Within r2SCAN meta-GGA, Bi2 O7 Pt2 (Fd-3m, #227) is found to have a net magnetic moment of 0.0 μB per atom.
Ru-1212 (Sr2GdCu2RuO8) (P4/mbm, #127) was studied in r2SCAN+U, where its net magnetic moment equals 0.0 μB per atom.
Within r2SCAN meta-GGA, C1 Fe2 In1 Mn1 (C2/m, #12) is found to have a net magnetic moment of 0.0 μB per atom.
PbIr4Te3 (P63/mmc) was studied in r2SCAN meta-GGA, where its net magnetic moment equals 0.0 μB per atom.
MnMoN2 (P63/mmc) was studied in r2SCAN meta-GGA, where its net magnetic moment equals 0.0 μB per atom.
Cs2 Mn1 Na1 O4 (P2_1/m, #11) was studied in r2SCAN+U, where its net magnetic moment equals 0.2 μB per atom.
Eu1 Pd2 Si2 (I4/mmm, #139) was studied in r2SCAN+rVV10 (remark: in its own antiferromagnetic order), where its net magnetic moment equals 0.0 μB per atom.
Al1 In4 Ti5 (P4/mmm, #123) was studied in r2SCAN meta-GGA (remark: the magnetic order is undecided), where its net magnetic moment equals 0.0 μB per atom.
A film with its surfaces parallel to the (001) planes of Ga5 Ir6 Ni1 (about 13 Å thick ({110} on the underlying cubic axes), with Cd for the outermost Ga) was studied in HSE06 hybrid DFT, where its net magnetic moment equals 0.2 μB per atom.
Within r2SCAN meta-GGA, Fe2AsS3 (Pm) is found to have a net magnetic moment of 0.0 μB per atom.
Ni3 O8 Sb1 Zn2 (R-3m, #166) was studied in r2SCAN+U, where its net magnetic moment equals 0.0 μB per atom.
Within r2SCAN meta-GGA, Am1 Ba2 Bi1 O6 (C2/m, #12) is found to have a net magnetic moment of 0.0 μB per atom.
Within r2SCAN+rVV10, Au1 Cu1 Se2 (C2/m, #12) is found to have a net magnetic moment of 0.0 μB per atom.
Within r2SCAN meta-GGA, Al5 V2 Zr1 (I4/mmm, #139) is found to have a net magnetic moment of 0.0 μB per atom.
Within rVV10, Mo2 Pb2 Se10 V1 (P-3m1, #164) is found to have a net magnetic moment of 0.1 μB per atom.
Ba6 Cu1 Ni1 (P-31c, #163) was studied in r2SCAN meta-GGA, where its net magnetic moment equals 0.1 μB per atom.
Al2 Ni3 (P4/mmm, #123) was studied in r2SCAN meta-GGA, where its net magnetic moment equals 0.0 μB per atom.
Within r2SCAN meta-GGA, stannite-type Cu2CdSnS4 is found to have a net magnetic moment of 0.0 μB per atom.
Cd1 Cs1 Nd1 Te3 (Cmcm, #63) was studied in HSE06+D3 (remark: 4f moments left out), where its net magnetic moment equals 0.0 μB per atom.
Within r2SCAN+rVV10, Al2 Cu1 F15 In2 (P-1, #2) is found to have a net magnetic moment of 0.0 μB per atom.
Experiment gives Cr1 Ge1 Te3 (R-3) a saturation moment per atom of 0.6 μB (layered van der Waals honeycomb, single crystal, 2 K, isothermal magnetization). Cr1 Ge1 Te3 (R-3, #148) was studied in r2SCAN+rVV10, where its net magnetic moment equals 0.6 μB per atom.
Within r2SCAN meta-GGA, Sr8Ga2Sn (C2/m) is found to have a net magnetic moment of 0.2 μB per atom.
Within r2SCAN meta-GGA, Li1 O10 Pa4 (I4/m, #87) is found to have a net magnetic moment of 0.1 μB per atom.
Ir1 Mn2 O4 (Imma, #74) (Imma order with 46% unlike pairs) was studied in v2-sregTM (remark: not the ground state), where its net magnetic moment equals 1.3 μB per atom.
Within r2SCAN+rVV10, Pt1 Sb3 Te4 Y8 (R-3m, #166) is found to have a net magnetic moment of 0.1 μB per atom.
Ta4Co3 (P6/mmm) was studied in r2SCAN meta-GGA, where its net magnetic moment equals 0.0 μB per atom.
Co1 O6 Pb2 Te1 (R-3, #148) (+2.4% uniaxial strain along [0001]) was studied in HSE06 hybrid DFT, where its net magnetic moment equals 0.3 μB per atom.
Within optB88-vdW, TiIrO3 (R3c) is found to have a net magnetic moment of 0.2 μB per atom.
BiInSe3 (Cmc21) was studied in rev-vdW-DF2, where its net magnetic moment equals 0.0 μB per atom.
Bi2 In4 Mn3 Se1 Te7 Zn2 (Pmm2, #25) was studied in r2SCAN+rVV10 (remark: the magnetic order is undecided), where its net magnetic moment equals 0.0 μB per atom.
Within r2SCAN meta-GGA, Hf2 Li2 S6 U1 (C2/m, #12) is found to have a net magnetic moment of 0.0 μB per atom.
Co6 Fe5 In1 (Immm, #71) (+0.8% biaxial strain in the (001) plane) was studied in HSE06 hybrid DFT, where its net magnetic moment equals 2.1 μB per atom.